Computed values

With HSE06 with spin–orbit coupling, we obtain for positive charge carriers (holes) in Li$_{2}$AlO(BO$_{3}$) in P2$_{1}$/c, No. 14 (remark: The holes are so heavy that they may hop rather than move in bands, which the calculation assumes) a thermoelectric power at 900 K and a carrier density of 1e+18 cm⁻³ of 841 μV/K, a thermoelectric power at 900 K and a carrier density of 1e+19 cm⁻³ of 642 μV/K, a thermoelectric power at 900 K and a carrier density of 1e+20 cm⁻³ of 444 μV/K and a thermoelectric power at 900 K and a carrier density of 1e+21 cm⁻³ of 243 μV/K. Calculations on La$_{2}$RuAl$_{3}$ in R$\bar{3}$m, No. 166 with r2SCAN yield a La 5d projected DOS at the Fermi level (states/eV per La atom) of 0.62, a La 4f projected DOS at the Fermi level (states/eV per La atom) of 0.11, a Ru 4d projected DOS at the Fermi level (states/eV per Ru atom) of 1.15 and an Al 3p projected DOS at the Fermi level (states/eV per Al atom) of 0.33. Calculations on F on S's site in Mg2ZnSe2S in Cmc21 (in the growth that favours it most) with r2SCAN with HSE06 band edges yield a defect formation enthalpy with the Fermi energy at midgap of 1.09 eV. Calculations on a (11$\bar{2}$0) slab of BaRu$_{2}$O$_{6}$ in P$\bar{3}$1m, No. 162 (outermost layer 2 O, subsurface O) with r2SCAN yield a surface energy γ of 0.9 J/m². Calculations on Sr4Bi2O in P21/m with HSE06 with spin–orbit coupling yield a S (undoped, third-best conducting axis, 300 K) of -190 μV/K, a S (undoped, third-best conducting axis, 600 K) of -26 μV/K and a S (undoped, third-best conducting axis, 900 K) of 43 μV/K. Calculations on NaHf$_{2}$Ta$_{2}$Al$_{13}$Si in P4/nmm, No. 129 with r2SCAN yield a ΔH$_{f}$ of -0.3 eV per atom. Calculations on TbPdGe$_{2}$ in Immm, No. 71 with r2SCAN yield an unscreened intraband plasma energy of 3.76 eV, a lowest principal unscreened plasma frequency of 2.69 eV, an energy of the lowest plasmon mode of 15.67 eV, a solar absorptance at zero transmittance of 45 %, a visible transmittance T$_{vis}$ at a film thickness of 10 nm of 25 % and a width of the hyperbolic frequency range of 0.00 eV. Calculations on holes in LuBiO3 in R3c with r2SCAN with spin–orbit coupling yield a maximum power factor divided by relaxation time at 300 K of 32 ×10¹⁰ W/(m K² s), a maximum power factor divided by relaxation time at 600 K of 35 ×10¹⁰ W/(m K² s) and a maximum power factor divided by relaxation time at 900 K of 34 ×10¹⁰ W/(m K² s). Calculations on Cr3Sn in Pm-3n with r2SCAN+rVV10 yield a ΔH$_{f}$ of 0.5 eV per atom. With r2SCAN+rVV10, we obtain for C17H14NOP in P-1 a mean Bader effective charge Q$_{B}$ of C of -0.03 e, a mean Bader effective charge Q$_{B}$ of H of 0.10 e, a mean Bader effective charge Q$_{B}$ of P of 1.72 e, a mean Bader effective charge Q$_{B}$ of O of -1.26 e and a mean Bader effective charge Q$_{B}$ of N of -1.35 e. Calculations on the (21-30) surface of Pr4NS3Cl3 in P63mc (ending in Cl (out of SCl) over SCl (out of PrNSCl), half a plane of Pr, half a plane of Pr, SCl, half a plane of Pr, PrN (out of PrNSCl), S (out of SCl) and SCl) with r2SCAN yield a surface relaxation Δz of the outer Cl atoms (relative to the slab center, outward positive) of -0.07 Å. With r2SCAN+rVV10, we obtain for amorphous Ge$_{46}$In$_{6}$Se$_{48}$ (remark: a learned potential made the glass) a phonon heat capacity C$_{v}$(500 K) in the harmonic approximation of 0.313 J g⁻¹ K⁻¹ and a phonon heat capacity C$_{v}$(600 K) in the harmonic approximation of 0.315 J g⁻¹ K⁻¹. With HSE06, we obtain for LaAuGa2 in R-3m (-3% biaxial strain in the (0001) plane) an average volume per atom of 22 Å³/atom. Calculations on Mg$_{2}$AsN$_{3}$ in Cmc2$_{1}$, No. 36 with r2SCAN yield an index of refraction for a-polarized light of 2.077, a refractive index for light polarized along the b axis of 2.075 and a n$_{c}$ of 2.144. With PBEsol, we obtain for YGaAl$_{2}$N$_{4}$ in Pmm2, No. 25 (+3.6% uniaxial strain parallel to [010]) a static relative permittivity of 12. Calculations on interstitial As in ferroelectric LiTaO3 in R3c with r2SCAN with HSE06 band edges yield an E(5+/3+) - E$_{VBM}$ of 2.62 eV, an E$_{CBM}$ - E(5+/3+) of 2.77 eV, an E(3+/-) - E$_{VBM}$ of 4.28 eV, an E$_{CBM}$ - E(3+/-) of 1.10 eV, an E(-/3-) - E$_{VBM}$ of 4.43 eV and an E$_{CBM}$ - E(-/3-) of 0.96 eV. With r2SCAN, we obtain for K3NdSi2O7 in P63/mcm a hole effective mass in the ab plane of 1.8 m_e and a hole effective mass along the c axis of 15 m_e. Calculations on Zn$_{2}$ScSbO$_{6}$ in R3, No. 146 (evaluated at temperature T = 600 K) with r2SCAN yield a κ$_{lat}$ of 2.5 W/m-K, an isotopically pure lattice thermal conductivity of 2.5 W/m-K, a lattice thermal conductivity at a crystallite size of 100 nm of 2.1 W/m-K, a phonon thermal diffusivity of 0.71 mm²/s, a ρc_v of 3.47 MJ/(m³ K) and a heat-capacity-weighted mean anharmonic linewidth relative to frequency (%) of 6.1. Calculations on Ba$_{2}$IrAuC in P4/mmm, No. 123 with r2SCAN yield a L* (CIELAB colour) of 72, a CIELAB red-green coordinate a* of -3, a b* coordinate in CIELAB colour space of 13 and a CIELAB chroma C* of 14. Calculations on Ti$_{3}$Nb$_{2}$In$_{3}$ in Immm, No. 71 with r2SCAN yield a ΔH$_{f}$ of -0.2 eV per atom. With r2SCAN, we obtain for GdRhPt in Imma a Gd 5d projected DOS at the Fermi level (states/eV per Gd atom) of 0.58, a Gd 4f projected DOS at the Fermi level (states/eV per Gd atom) of 0.039, a Rh 4d projected DOS at the Fermi level (states/eV per Rh atom) of 0.81 and a Pt 5d projected DOS at the Fermi level (states/eV per Pt atom) of 0.44. Calculations on electrons in LiInGeO4 in Pnma with r2SCAN with spin–orbit coupling yield a thermoelectric power at 900 K and a carrier density of 1e+18 cm⁻³ of -500 μV/K, a thermoelectric power at 900 K and a carrier density of 1e+19 cm⁻³ of -304 μV/K and a thermoelectric power at 900 K and a carrier density of 1e+20 cm⁻³ of -130 μV/K. Calculations on TiTa$_{2}$O$_{7}$ in P2$_{1}$/c, No. 14 (nonmagnetic calculation) with r2SCAN+rVV10 yield an average volume per atom of 11 Å³/atom. Calculations on TlCr$_{3}$S$_{5}$ in C2/m, No. 12 (evaluated at temperature T = 600 K) with r2SCAN yield a median mean free path of heat-carrying phonons of 3.7 nm, a median group velocity of heat-carrying phonons of 2.1 km s⁻¹ and a median phonon lifetime (heat-carrying modes) of 1.8 ps. With r2SCAN, we obtain for a (100) slab of CaMgGa$_{2}$Al in I$\bar{4}$m2, No. 119 (film thickness 6.4 Å) a work function φ of 3.9 eV. Calculations on LaCuIn in P$\bar{6}$2m, No. 189 with r2SCAN yield an occupation n_5d per La atom of 2.3, an occupied La 5d band center relative to the Fermi level of -2.06 eV, an occupation n_4f per La atom of 0.2, an occupied La 4f band center relative to the Fermi level of -1.45 eV, an occupation n_3d per Cu atom of 9.7 and an occupied Cu 3d band center relative to the Fermi level of -3.23 eV. With r2SCAN+rVV10, we obtain for K$_{2}$Sn$_{2}$S$_{3}$ in I2$_{1}$3, No. 199 a ΔH$_{f}$ of -0.9 eV per atom. Experiment gives LiEuPSe4 (Ama2) a = 10.559, b = 10.415, c = 6.492 Å (crystal structure refinement, on the paper's own axes). Calculations on LiEuPSe$_{4}$ in Ama2, No. 40 with LAK yield a unit-cell parameter a of 9.927 Å, a lattice constant b of 10.031 Å and a cell parameter along the c axis of 7.617 Å. With r2SCAN, we obtain for Sc$_{6}$ZnIn in P4/mmm, No. 123 a μ$_{0M}$ of 0.19 T and a P(E$_{F}$) of 70 %. Calculations on Ti$_{3}$NbGe$_{2}$ in Pmm2, No. 25 with r2SCAN yield a total magnetic moment per atom of 0.0 μB/atom. Calculations on GaSF in R3m, No. 160 with r2SCAN+D3(BJ) yield a lowest optical-branch frequency at the BZ center (negative for an imaginary mode) of 105.3 cm^-1. As measured, LaRhO3 (Pnma) has a band gap of 1.6 eV. Calculations on lanthanum rhodium oxide in Pnma, No. 62 (structure relaxed at the r²SCAN level) with G0W0 from r2SCAN, plus r2SCAN's shift by spin-orbit coupling yield a theoretical smallest valence-to-conduction band separation at the same k-point of 1.61 eV.